{"formula": "Pb2HgSTe2", "sg": "P-3m1", "xc": "DFT (LDA)", "calculated electronic band gap [eV]": 0.00}
{"formula": "InAu", "sg": "#141", "xc": "MS0", "V/N [Å³/atom]": 19.5}
{"formula": "GdNaO2", "sg": "#141", "xc": "DFT (r2SCAN)", "pressure dependence ∂νi/∂P of the highest-frequency vibration [cm-1/GPa]": 2.5, "γi of the highest-frequency mode": 0.55, "K [GPa]": 89}
{"formula": "TaNi2/GaN(000-1) Schottky contact", "xc": "DFT (r2SCAN)", "interface energy per unit area [J/m2]": 1.20}
{"formula": "PdPO4·H2O", "sg": "#15", "xc": "DFT (r2SCAN)", "hole eff. mass (b direction) [m0]": 3.1, "hole effective mass at 3° from the c* axis [m0]": 3.2, "hole effective mass at 3° from the a axis [m0]": 13}
{"formula": "Ir2MnMo", "sg": "#123", "xc": "DFT (r2SCAN)", "molybdenum 4d occupation number per atom": 5.2, "occupied Mo 4d band center relative to the Fermi level [eV]": -3.32, "manganese 3d occupation number per atom": 5.7, "occupied Mn 3d band center relative to the Fermi level [eV]": -2.71, "iridium 5d occupation number per atom": 7.9, "occupied Ir 5d band center relative to the Fermi level [eV]": -3.65}
{"formula": "HfIr3Al2", "sg": "P4/mmm", "xc": "DFT (r2SCAN)", "imaginary part of the dielectric constant due to interband transitions at 0.5 eV": 20, "imaginary part of the dielectric constant due to interband transitions at 0.75 eV": 12, "imaginary part of the dielectric constant due to interband transitions at 1 eV": 6.4, "imaginary part of the dielectric constant due to interband transitions at 1.25 eV": 5.2, "imaginary part of the dielectric constant due to interband transitions at 1.5 eV": 6.9, "imaginary part of the dielectric constant due to interband transitions at 2 eV": 15}
{"formula": "SbKr3F11", "sg": "P-1", "xc": "r²SCAN+rVV10", "average partial charge on antimony by Bader partitioning [e]": 3.39, "average partial charge on krypton by Bader partitioning [e]": 1.03, "average partial charge on fluorine by Bader partitioning [e]": -0.59}
{"formula": "Na2O2", "sg": "P-62m", "xc": "revPBE", "V/N [Å³/atom]": 13.5, "experiment": "volume 12.40 Å³/atom (diffraction)"}
{"formula": "orthorhombic MnGdO3", "xc": "r²SCAN0", "Debye temperature TD [K]": 496, "experiment": "Debye temperature 474 K (calorimetric, approximate, from low-temperature specific heat)"}
{"formula": "Fe2Ba3O7", "sg": "#139", "xc": "r²SCAN+U", "imaginary part of the dielectric constant due to interband transitions at 0.5 eV": 6.9, "imaginary part of the dielectric constant due to interband transitions at 0.75 eV": 11, "imaginary part of the dielectric constant due to interband transitions at 1 eV": 7.0, "imaginary part of the dielectric constant due to interband transitions at 1.25 eV": 5.1, "imaginary part of the dielectric constant due to interband transitions at 1.5 eV": 5.3, "imaginary part of the dielectric constant due to interband transitions at 2 eV": 3.0}
{"formula": "V2TiSe4", "sg": "#12", "xc": "hybrid DFT (HSE06)", "calculated electronic band gap [eV]": 0.60}
{"formula": "V4MnS8", "sg": "#12", "xc": "r²SCAN shifted to the HSE06 gap", "n(0)": 3.83, "optical dielectric constant": 14.7, "589 nm refractive index": 3.58, "long-wavelength refractive-index anisotropy": 0.655, "birefringence Δn at 589 nm": 0.886, "direct absorption onset at α = 1 μm⁻¹ [eV]": 1.11}
{"formula": "C6H14CuN8O10", "sg": "#2", "xc": "r²SCAN+rVV10", "copper 3d occupation number per atom": 9.2, "barycentre of the filled part of the Cu 3d band referenced to the valence band edge Ev [eV]": -2.15, "carbon 2p occupation number per atom": 2.1, "barycentre of the filled part of the C 2p band referenced to the valence band edge Ev [eV]": -6.34, "oxygen 2p occupation number per atom": 4.6, "barycentre of the filled part of the O 2p band referenced to the valence band edge Ev [eV]": -3.86}
{"formula": "MnMgCu2S4", "sg": "#121", "xc": "DFT (r2SCAN)", "highest lattice vibrational frequency [cm^-1]": 359, "average phonon frequency [cm^-1]": 210, "equivalent Debye temperature for the first phonon frequency moment [K]": 402, "largest gap in the vibrational density of states (VDOS) [cm^-1]": 31, "zero-point vibrational energy (ZPVE) [meV per atom]": 39.0, "heat capacity per unit mass at constant volume and 298 K [J/(g K)]": 0.539}
{"formula": "fluorite CaF2(111)/cubic BAs(110) stack", "xc": "r²SCAN+rVV10", "work of interfacial separation [J/m2]": 0.657, "shortest nearest-neighbor distance across the interface [Å]": 1.46, "interface dipole [eV]": -1.46}
{"formula": "Ba4N2HCl", "sg": "#166", "xc": "PBE0", "lowest zone-center optical phonon frequency (negative if imaginary) [cm^-1]": 25.82}
{"formula": "WRh3/GaN(000-1) Schottky contact", "xc": "r²SCAN with HSE06 band edges", "remark": "this method failed its lab check", "electron Schottky barrier [eV]": 1.51, "hole Schottky barrier [eV]": 1.64}
{"formula": "TiTeSe", "sg": "P21/m", "xc": "r²SCAN+rVV10", "imaginary part of the dielectric constant due to interband transitions at 0.5 eV": 16, "imaginary part of the dielectric constant due to interband transitions at 0.75 eV": 24, "imaginary part of the dielectric constant due to interband transitions at 1 eV": 25, "imaginary part of the dielectric constant due to interband transitions at 1.25 eV": 22, "imaginary part of the dielectric constant due to interband transitions at 1.5 eV": 17, "imaginary part of the dielectric constant due to interband transitions at 2 eV": 7.4}
{"formula": "C6H6NO8PrS", "sg": "#2", "case": "for T = 300 K", "xc": "r²SCAN+rVV10", "lattice contribution to the thermal conductivity parallel to a [W/m·K]": 2.1, "lattice thermal conductivity along the b axis [W/m·K]": 1.9, "lattice thermal conductivity along the c axis [W/m·K]": 1.8}
{"formula": "Tl3KSe2", "sg": "#12", "xc": "r²SCANh", "E_form [eV per atom]": -0.67}
{"formula": "ottemannite Sn2S3", "xc": "hybrid DFT (HSE06)", "calculated Eg (direct) [eV]": 1.70}
{"formula": "Ni6Pd5Pt", "sg": "#25", "xc": "MACE-MPA-0 (machine-learned potential)", "remark": "without LO-TO splitting", "highest-frequency Γ mode without LO–TO splitting [cm^-1]": 236}
{"formula": "GaIn3P2Sb2", "sg": "#8", "xc": "PET-OMAD-S (machine-learned potential)", "V/N [Å³/atom]": 28.2}